First-principles data

formula  symmetry  system  functional  remark  result  observed
CsLiCeBr₆  P3̄1c  -  r2SCAN+rVV10  -  Vzz(Cs) -5.19 ×10²¹ V/m²; asymmetry parameter of the electric field gradient at Cs 0.00; absolute value of the nuclear quadrupole coupling constant of cesium 0.431 MHz; position of the highest-frequency peak in the cesium NQR spectrum 0.092 MHz; Vzz(Li) -0.009 ×10²¹ V/m²; asymmetry parameter of the electric field gradient at Li 0.00  -
film of amorphous Si₀.₃Zr₀.₇O₂ on SiGe  -  -  r2SCAN with hybrid band edges  a learned potential made the glass; this method failed its lab check  CBO (insulator minus the semiconductor) 1.697 eV; VBO (barrier for holes from the semiconductor into the insulator) 3.646 eV  -
CuMgInTe₃  Cm  small electron polaron  r2SCAN+rVV10  no self-trapped carrier was found  trapping energy E_trap 0.00 eV  -
Sr₂YCu₂CoO₇  Ima2  -  r2SCAN+U  -  shear modulus 62.9 GPa; Young's modulus 162 GPa; ν 0.29; density ρ 5.59 g/cc; K 126 GPa; A^U 0.25  -
Na2CeVF8  P2/m  -  r2SCAN+U  -  absolute value of the nuclear quadrupole coupling constant of vanadium 11.3 MHz; position of the highest-frequency peak in the vanadium NQR spectrum 2.37 MHz  -
HfCl₄ (hafnium(IV) chloride)  P2/c  -  r2SCAN+rVV10 and r2SCAN  -  electron Fröhlich parameter αe 4.74; polaron binding energy E_pol (electron) 143 meV; hole Fröhlich coupling constant 4.57; h⁺ polaron binding energy 133 meV; average energy of the polar longitudinal-optic modes 28 meV  -
TaTi₃Se₆Te₂  P6̄m2  -  PET-OMat-S (machine-learned potential)  doubtful: it includes the strain energy of another functional's geometry  ΔHf -0.8 eV/atom  -
Fe3GaSb2  P6/mmm  -  DFT-r2SCAN  -  largest local moment 2.61 Bohr magnetons; net magnetization 0.79 T; magnitude of the spin polarisation of the Fermi-level density of states 26 %; ferromagnetic stabilization energy relative to the lowest competing magnetic order 55 meV per magnetic atom  -
ScNb₂Si₂  P4/mbm  neutral Nb-on-Sc antisite defect (Nb_Sc), 30-atom host supercell  rMS-RPBEl  doubtful  electronic DOS in a window of about ±0.4 eV centered on the Fermi energy 0.415 states/eV per atom  -
actinium dihydride (110)/barium bismuthate (101̄) stack  -  -  r2SCAN+rVV10  this method failed a lab check: work of separation  W_sep 3.35 J/m2  -
MnNpO4  Cmmm  -  r2SCAN+U  -  site-projected magnetic moment of Mn 4.01 Bohr magnetons; site-projected magnetic moment of Np 1.25 Bohr magnetons  -
Ba₂CuGa₅  Cmcm  -  DFT-r2SCAN  -  average imaginary part of the interband relative permittivity (800–2500 nm) 24  -
TiIr contact to α-Ga₂O₃(112̄0)  -  -  r2SCAN with HSE06 band edges  this method failed its lab check  electron barrier height 0.64 eV; hole barrier height 3.98 eV  -
ordered Sc₀.₁₂₅Al₀.₈₇₅N  Cm  Al-site vacancy (V_Al), site 2a: 0.51 0 0.01  DFT-HSE06  further charges may be stable  luminescence band width at room temperature for capture of an electron by the defect with charge -2 0.55 eV  -
ScPtBi  F4̄3m  -  HSE06 + spin-orbit coupling  -  Seebeck coefficient at zero doping and T = 300 K 4 μV K⁻¹; Seebeck coefficient at zero doping and T = 600 K 8 μV K⁻¹; Seebeck coefficient at zero doping and T = 900 K 6 μV K⁻¹  -
Cr5B3  I4/mcm  -  DFT-PBEsol  -  average volume per atom 9 Å³ per atom  volume 9.18 Å³/atom (diffraction)
ScZr₂Pt₉  P4/mmm  -  DFT-r2SCAN  -  shear modulus 106 GPa; Young's modulus 276 GPa; ν 0.30; density ρ 17.1 g/cc; K 234 GPa; A^U 0.34  -
Sc₃ZrP₄  Pm3̄m  (100) facet  DFT-r2SCAN  -  specific surface energy 0.8 J/m2  -
Ba₃Mg₂Ag₄Zn₂  P3̄m1  -  DFT-r2SCAN  -  interband part of Im ε(ω) at a photon energy of 3 eV 3.3; interband part of Im ε(ω) at a photon energy of 5 eV 2.4  -
ZnWO₄ (zinc tungsten oxide)  C2/c  -  r2SCAN+rVV10  -  mean phonon frequency ⟨ω⟩ for Zn atoms 175 cm⁻¹; mean phonon frequency ⟨ω⟩ for W atoms 196 cm⁻¹; mean phonon frequency ⟨ω⟩ for O atoms 484 cm⁻¹  -
PrGaTeO6  P-31c  -  DFT-HSE06  4f levels left out  computed smallest valence-to-conduction band separation at the same k-point 5.28 eV; bandgap calculated with spin–orbit coupling (SOC) 5.24 eV; computed Eg^dir (with SOC) 5.26 eV  -
Sc₂In₂YN₅  R3̄m  -  DFT-PBEsol  -  elastic tensor component C13 97.50 GPa; elastic tensor component C33 364.3 GPa; elastic tensor component C44 105.8 GPa; VRH Poisson's ratio 0.241; longitudinal wave velocity of the polycrystalline aggregate 7.331 km s⁻¹; polycrystalline shear wave velocity 4.284 km s⁻¹  -
Sc₄Ru₃Ga  R3̄m  -  DFT-r2SCAN  -  width of the hyperbolic frequency range 0.00 eV; average imaginary part of the interband relative permittivity (800–2500 nm) 45  -
TiNb₂Si₂  P4/mbm  -  DFT-r2SCAN  -  unscreened free-carrier plasma energy ħω_p 2.48 eV; smallest principal value of unscreened ħω_p 2.24 eV; first (lowest) plasmon energy 19.71 eV; LSPR quality factor −ε′/ε″ (λ = 633 nm) 0.03; solar absorptivity of the opaque material 44 %; visible light transmittance of a 10 nm film 25 %  -